| Formula | Space group | System | Functional | Remark | Result | measured |
|---|---|---|---|---|---|---|
| YMgPtAg | F-43m | - | r2SCAN meta-GGA | - | enthalpy of formation -0.70 eV per atom | - |
| rhombohedral GaAl6P6As | R3m | - | DFT (PBEsol) | without LO-TO splitting | maximum zone-center phonon frequency (no LO-TO splitting) 476 cm⁻¹ | - |
| TiC(100) (Fm-3m)/BaAg2(121) (Imma) | - | - | r2SCAN+rVV10 | - | interfacial work of separation 1.36 J m⁻²; smallest cross-interface atomic separation 2.24 angstrom; Φ(TiC) − Φ(BaAg2) 1.96 eV | - |
| orthorhombic V4AuAl3 | Immm | - | r2SCAN meta-GGA | - | average V Bader charge 0.22 e; average Au Bader charge -2.25 e; average Al Bader charge 0.46 e | - |
| MgIrPtIn | F-43m | - | r2SCAN meta-GGA | - | cell volume per atom 16.1 Å³ per atom | - |
| triclinic silver(II) sulfate | P-1 | - | r2SCAN meta-GGA | - | lowest ω_opt(Γ) (< 0 if imaginary) 66.17 cm⁻¹ | - |
| c-boron arsenide | - | - | WC | - | calculated lowest direct band-gap energy E_dir 3.420 eV | smallest direct gap = 4.12 eV (zinc blende, 300 K, spectroscopic ellipsometry) |
| monoclinic Ge2Sb2Se5 | Cm | +0.5% strain applied along the [100] axis | r2SCAN meta-GGA | doubtful: the cells may differ in a second way, such as a distortion that only some of them made, so their differences needn't come from the stated change | c lattice constant 9.060 angstrom; density 5.454 g/cm3; mean nearest-neighbor separation 2.611 angstrom; minimum first-shell coordination distance d_min of Sb 2.622 angstrom; maximum first-shell bond length around antimony 3.127 angstrom; strain averaged over the two transverse directions -0.521 % | - |
| tetragonal CaCu4Zn5In2 | P4/mbm | (100) slab | r2SCAN meta-GGA | - | surface energy per unit area 1.18 J m⁻² | - |
| monoclinic rhenium dioxide trifluoride | P2_1/c | (100) slab, outermost layer F, subsurface O | r2SCAN+rVV10 | - | surface energy per unit area 0.15 J m⁻² | - |
| orthorhombic CuAuZn5 | Imma | - | r2SCAN meta-GGA | - | first-neighbor distance r(Zn–Zn) 2.52 angstrom; NN Cu–Zn separation 2.55 angstrom; NN Au–Zn separation 2.58 angstrom | - |
| triclinic Y5GaS9 | P-1 | (001) slab, outermost layer S, subsurface S and Y, from the bulk band edges | r2SCAN+rVV10 | - | surface electron affinity (EA) 3.77 eV | - |
| trigonal ScTiSbO6 | P-31c | N on the O site (N_O) | r2SCAN with HSE06 band edges | further charges may be stable | (2+/0) charge transition level above the VBM 1.75 eV; (2+/0) charge transition level below the CBM 2.69 eV; (0/−) charge transition level above the VBM 2.26 eV; (0/−) charge transition level below the CBM 2.17 eV | - |
| orthorhombic BiGeTe3 | Cmc2_1 | - | HSE06 hybrid DFT | - | calculated band gap 0.88 eV | - |
| rhombohedral Ba2Mg6ZnIn | R-3m | - | r2SCAN meta-GGA | - | indium 5p occupation number per atom 4.0; normalized first moment of the occupied In 5p projected density of states about EF -1.85 eV | - |
| triclinic Mg4FeO5 | P-1 | - | r2SCAN+U | - | electron effective mass m* 9.80 m₀ | - |